We ran HSE06 on CuP2 (copper diphosphide) (P2_1/c) and found that its calculated band gap is 1.5 eV. When it is measured, the band gap is 1.55 eV (optical absorption edge at room temperature).
When Cs4O5U (I4/m) is calculated with HSE06, the calculated band gap is 3.2 eV.